Calculated properties

r2SCAN run on W3MnSi8 in P4/mmm finished: volume = 13.1 A^3/atom
SCAN+rVV10 run on tetragonal ZrPdAg in P4/nmm, tetragonal finished: volume = 17.9 A^3/atom
LDA run on alpha-SnS in Pnma, orthorhombic (remark: doubtful: it relaxed to a cell whose proportions differ from the given one's by over 8%) finished: volume = 22.7 A^3/atom; vs expt.: volume 24.54 Å³/atom (diffraction)
r2SCAN run on orthorhombic Zr6Co5Ni in Immm, orthorhombic finished: volume = 16.5 A^3/atom
LDA run on hexagonal BaAu2 in P6/mmm, hexagonal finished: volume = 26.2 A^3/atom; vs expt.: volume 27.44 Å³/atom (diffraction)
r2SCAN run on Cu2In2S3Te in C2 finished: volume = 23.2 A^3/atom
PET-MAD-S 1.6 (machine-learned potential) run on orthorhombic Hf2ZnGa5 in Cmmm, orthorhombic finished: volume = 16.7 A^3/atom
r2SCAN run on Cs2AgScCl6 in Fm-3m finished: volume = 28.6 A^3/atom
SevenNet-l3i5 (machine-learned potential) run on orthorhombic Zn3CdS4 in Amm2, orthorhombic finished: volume = 22.7 A^3/atom
r2SCAN+rVV10 run on Cu4Bi2O in P21/m finished: volume = 16.8 A^3/atom
HSE06+D3(BJ) run on rhombohedral TcF6 in R-3, rhombohedral finished: volume = 14.9 A^3/atom
PBEsol run on rhombohedral WMoSi3C5 in R3m, rhombohedral, (0001)-plane biaxial strain: -1.5% finished: volume = 11.0 A^3/atom
r2SCAN run on Nb6CuAsP in P-6 finished: volume = 16.5 A^3/atom
PET-OMAD-S (machine-learned potential) run on cubic TiAu2Zn in Fm-3m, cubic finished: volume = 15.8 A^3/atom
r2SCAN+rVV10 run on monoclinic Pt2SnBi3 in P2_1, monoclinic finished: volume = 24.8 A^3/atom
r2SCAN run on Na4GaCl5 in C2/m, -2% biaxial strain in the (001) plane finished: volume = 22.4 A^3/atom
LDA run on MgZn3Te4 in P-43m, +3% biaxial strain in the (110) plane finished: volume = 30.3 A^3/atom
r2SCAN run on orthorhombic Ti3BeO in Cmcm, orthorhombic finished: volume = 12.4 A^3/atom
HSE06 run on tetragonal Al2SSe2 in I4_1md, tetragonal, under uniaxial strain of -2.4% in the [110] direction finished: volume = 27.3 A^3/atom
rev-vdW-DF2 run on B2 PdAl in Pm-3m, +0.5% uniaxial strain along [111] finished: volume = 14.4 A^3/atom
PBE+D3 run on hexagonal P4O10 in R3c, rhombohedral finished: volume = 14.5 A^3/atom; vs expt.: volume 14.59 Å³/atom (diffraction)
r2SCAN run on monoclinic Mg4NiPtS8 in C2/m, monoclinic, under uniaxial strain of -1.6% in the [100] direction finished: volume = 19.3 A^3/atom
PBEsol run on Be4S3O in P-43m finished: volume = 12.1 A^3/atom
r2SCAN+rVV10 run on monoclinic Cr2Se9 in C2/c, monoclinic finished: volume = 25.1 A^3/atom
r2SCAN run on trigonal RbK3Zn2H8 in P-3m1, trigonal finished: volume = 18.8 A^3/atom
r2SCAN+rVV10 run on rhombohedral Y2Te3 in R-3m, rhombohedral finished: volume = 34.6 A^3/atom
r2SCAN run on cubic RuRhZnSn in F-43m, cubic finished: volume = 14.9 A^3/atom
r2SCAN run on InGa2BP3Sb in Amm2 finished: volume = 21.1 A^3/atom
LDA run on Ti2Sn in P63/mmc finished: volume = 17.2 A^3/atom; vs expt.: volume 17.81 Å³/atom (diffraction)
r2SCAN+U run on monoclinic Sr2Co2O5 in Pm, monoclinic finished: volume = 13.2 A^3/atom; vs expt.: Sr2Co2O5 (Ima2): volume 13.36 Å³/atom (diffraction)
r2SCAN+SOC run on trigonal LiNaHgF6 in P312, trigonal finished: volume = 12.6 A^3/atom
HSE06+D3 run on orthorhombic GaAl3Sb4 in Pmn2_1, orthorhombic finished: volume = 28.0 A^3/atom